{"formula": "413 MAX phase AlTi4N3", "xc": "vdW-DF2", "isotropic shear modulus [GPa]": 134, "isotropic Young's modulus [GPa]": 321, "isotropic Poisson's ratio": 0.198, "elastic constant C11 [GPa]": 359, "elastic constant C12 [GPa]": 89.7, "elastic constant C13 [GPa]": 91.9, "measured": "shear modulus = 127 GPa (polycrystal, less than 1 vol% TiN), Young's modulus = 310 GPa (polycrystal, 295 K, ultrasonic pulse-echo), Poisson's ratio = 0.22"}
{"formula": "Ni3Si", "sg": "Pm-3m, #221", "xc": "r²SCAN+D3", "isotropic shear modulus [GPa]": 123, "isotropic Young's modulus [GPa]": 318, "isotropic Poisson's ratio": 0.289, "elastic constant C11 [GPa]": 364, "elastic constant C12 [GPa]": 195, "elastic constant C13 [GPa]": 195, "measured": "Young's modulus = 139.3 GPa"}